platinum monogermanide (PtGe) (#12) by r²SCAN -> C11 167 GPa, C12 114 GPa, C13 131 GPa, C22 178 GPa, C23 150 GPa, C33 273 GPa
ZrCo6As4 (P-6m2) by r²SCAN -> principal component of the electric field gradient at the zirconium site -3.28 ×10²¹ V/m², η of the EFG at Zr 0.13, modulus of the zirconium nuclear quadrupole coupling e²Qq/h 13.9 MHz, highest nuclear quadrupole resonance frequency of zirconium 4.17 MHz
scheelite-type barium molybdate (#88) by MS2 -> bulk modulus B0 61 GPa [experimental value: bulk modulus 56 GPa (scheelite, high-pressure synchrotron powder X-ray diffraction)]
Pnma SnS(100) on F-43m SiGe(110) by r²SCAN+rVV10 -> work of separation (WoS) 0.71 J/m^2, minimum distance across the interface d_min 2.16 Å, potential step due to the interface dipole -0.88 eV
C12H16CuN4O4 (#14) by r²SCAN+rVV10 -> opposite-spin valence band edge below the VBM 0.33 eV, opposite-spin conduction band edge above the CBM 1.25 eV
Al1 Cr4 Se8 (#216) by r²SCAN -> Al–Se nearest-neighbor distance 2.41 Å, Cr–Se nearest-neighbor distance 2.47 Å
B2 Se6 Sr3 (#15) by r²SCAN+rVV10 -> effective electron mass at 2° to the a* axis 1.1 m₀, b-axis electron effective mass 1.7 m₀, electron effective mass me* at 2° from c 6.7 m₀
D024 HfPd3 (P63/mmc) by r²SCAN -> resistivity × MFP, worst axis 45.2 ×10⁻¹⁶ Ω m²
theta-Al2O3 (C2/m), Mg on Al's site by HSE06 -> ε(+1/0) − Ev 0.18 eV, Ec − ε(+1/0) 6.39 eV, ε(0/−1) − Ev 0.57 eV, Ec − ε(0/−1) 6.00 eV [experimental value: Al2O3 (phase not stated): defect level above the valence band 0.7 eV (for Mg, acceptor on Al site, hole release energy), defect level above the valence band 0.7 eV (for Mg, acceptor, Al site, hole emission energy, thermal annealing kinetics)]
CeS3 (Cmcm) by r²SCAN + spin-orbit coupling -> valence-band spin splitting 0.00 meV, valence-band spin-splitting coefficient α 0.00 eV Å, spin-splitting energy ΔE (CB) 0.00 meV, CB spin-splitting coefficient α 0.00 eV Å
Ba2 In4 Pd3 Pt1 (#115) by r²SCAN -> mean atoms-in-molecules (AIM) charge on Ba 1.30 e, mean atoms-in-molecules (AIM) charge on Pd -0.90 e, mean atoms-in-molecules (AIM) charge on Pt -1.14 e, mean atoms-in-molecules (AIM) charge on In 0.31 e
CdCON2H4Cl2 (P-1), Si on N's site, site 2i at 0.23 0.84 0.42 by r²SCAN+rVV10 with HSE06 band edges -> ZPL energy for hole capture by the -1 charge state 2.91 eV, dFC (hole capture, initial charge state -1) 1.62 eV, PL peak position for radiative hole capture by the -1 charge state 1.29 eV, luminescence band width at room temperature for capture of a hole by the defect with charge -1 0.75 eV
Nb1 Ru1 Zr2 (#123) by r²SCAN -> modulus of the niobium nuclear quadrupole coupling e²Qq/h 23.9 MHz, highest nuclear quadrupole resonance frequency of niobium 3.98 MHz, principal component of the electric field gradient at the ruthenium site -2.01 ×10²¹ V/m², η of the EFG at Ru 0.00, modulus of the ruthenium nuclear quadrupole coupling e²Qq/h 22.3 MHz, highest nuclear quadrupole resonance frequency of ruthenium 6.70 MHz
Zr36Al17SiC18 (P-6m2) by r²SCAN -> calculated electronic band gap 0.00 eV
CaSc2S4 (Pnma), Co on Sc's site, site 4c at 0.09 0.25 0.9 by r²SCAN with HSE06 band edges -> emission bandwidth at room temperature for electron capture by a center of charge +1 0.33 eV
Br1 Mo1 Nd1 O4 (#2), Mn atom occupying a Mo lattice site, crystallographic site 2i, (x, y, z) = (0.23, 0.82, 0.13) by r²SCAN with HSE06 band edges -> emission bandwidth at room temperature for electron capture by a center of charge 0 0.65 eV
manganese metagermanate ilmenite by r²SCAN+U -> net magnetization 0.00 μB per atom
As1 Bi3 S3 (#11) by HSE06 + spin-orbit coupling -> undoped Seebeck coefficient α at room temperature (scattering rate ∝ DOS) -106 μV K⁻¹, undoped Seebeck coefficient α at 600 K (scattering rate ∝ DOS) -68 μV K⁻¹, undoped Seebeck coefficient α at 900 K (scattering rate ∝ DOS) -49 μV K⁻¹
SiGeS4 (I-4), 1 + 1 superlattice by WC (remark: doubtful) -> direction-averaged hole mass mh (harmonic mean) 1.096 m₀
Cd2 Hg1 S1 Se3 Zn1 (#25), under biaxial strain of +1.2% in the (001) plane by r²SCAN -> volume per atom 26.6 Å3/atom
Ni3 Rh1 Zn1 (#11) by r²SCAN -> site-resolved magnetic moment (Rh) 0.57 μB
Ruddlesden–Popper BaLa2In2O7, N atom occupying an O lattice site, Wyck. 8h, x/a = 0, y/b = 0.5, z/c = 0.11 by r²SCAN with HSE06 band edges (remark: further charges may be stable) -> ε(0/−1) − Ev 1.61 eV, Ec − ε(0/−1) 2.47 eV
O5 P1 W1 (#19) by r²SCAN+U -> mean W on-site force constant 583 N/m, mean P on-site force constant 996 N/m, mean O on-site force constant 326 N/m
MgRuNiGa (F-43m) by HSE06 (remark: doubtful: it includes the strain energy of another functional's geometry) -> E_form -0.35 eV per atom
Co1 Ni2 Pd1 Sc4 (#166) by r²SCAN -> resistivity × MFP, worst axis 38.0 ×10⁻¹⁶ Ω m²
chromium arsenate (CrAsO4) (#65) by r²SCAN+U -> energy above the convex hull 22 meV per atom, density 5.55 g/cm3
Ca5 N2 Se2 (#12) by HSE06 -> calculated direct band gap 2.10 eV, calculated band gap with SOC 2.09 eV
Br2 S2 V1 (#12) by r²SCAN+rVV10 -> calculated direct band gap 1.46 eV
LiU3O8 (Amm2) by r²SCAN+U -> constant-volume specific heat (Cv, 298 K) 0.289 kJ/(kg K)
C10H15Cl2N3Zn (#2) by r²SCAN+rVV10 -> electron effective mass for density of states calculations 6.1 m₀, effective conduction band density of states (300 K) 3.8e+20 cm^-3, energy of the next conduction band above the lowest one 0.15 eV, effective mass of holes 5.2 m₀, valence-band density-of-states effective mass 6.6 m₀, effective valence band density of states (300 K) 4.2e+20 cm^-3
Co3RhAl4 (P4/mmm) by r²SCAN + spin-orbit coupling -> mL(Rh) with spins along the c direction 0.003 μB, Rh orbital moment for magnetization along the a axis 0.006 μB
C2 Hf4 S1 Si1 (#187) by rSCAN -> calculated electronic band gap 0.00 eV